Calculated properties

1. orthorhombic Sn2Al2Ca2O9 (space group Pbcn): r²SCAN elastic tensor component C11 215 GPa, elastic tensor component C12 88.7 GPa, elastic tensor component C13 107 GPa, elastic tensor component C22 275 GPa, elastic tensor component C23 80.1 GPa, elastic tensor component C33 171 GPa
2. ErSbO4 (space group P21/c): HSE06 (remark: 4f levels left out) calculated smallest valence-to-conduction band separation at the same k-point 4.43 eV, calculated fundamental gap including spin–orbit effects 4.31 eV, calculated minimum direct band gap with spin-orbit coupling 4.42 eV
3. triclinic Fe5P4O16 (space group P-1): r2SCAN+U rate of change of the band gap with pressure -6.7 meV/GPa, calculated volume deformation potential of the band gap a_V 0.49 eV, calculated V(∂E_g^dir/∂V) 0.43 eV, volume dependence of the magnetic moment, ∂ln m/∂ln V 0.02, incompressibility K 73.2 GPa
4. B20 RuGe (space group P213), +1.5% uniaxial strain along [001]: PBEsol (remark: doubtful: the gap is so narrow that the bands may be crossed or inverted) calculated E_gap 0.1 eV [measured: unstrained RuGe (B20 cubic, P213): band gap = 0.15 eV (ceramic, electrical resistivity)]
5. C18H20N2O4S2 (space group P-1): r2SCAN+rVV10 elastic tensor component C45 4.7 GPa, elastic tensor component C46 -9.0 GPa, elastic tensor component C56 -7.1 GPa
6. orthorhombic GdNaGeO4 (space group Pnma): r²SCAN magnetization M 0.0 μ_B/atom [measured: saturation moment per atom = 1.01 μB (polycrystal, in a saturating field, 0.4 K, saturation magnetisation in fields up to 7 T)]
7. orthorhombic Co2WTa3 (space group Fmm2), +1.5% biaxial strain in the (001) plane, other dimensions held: PBEsol lowest Γ-point phonon frequency excluding acoustic modes (imaginary reported as negative) 83.39 cm⁻¹
8. rhombohedral AgPt3Si6 (space group R-3m): MACE-MPA-0 (machine-learned potential) (remark: without LO-TO splitting) highest-frequency Γ mode without LO–TO splitting 296 cm⁻¹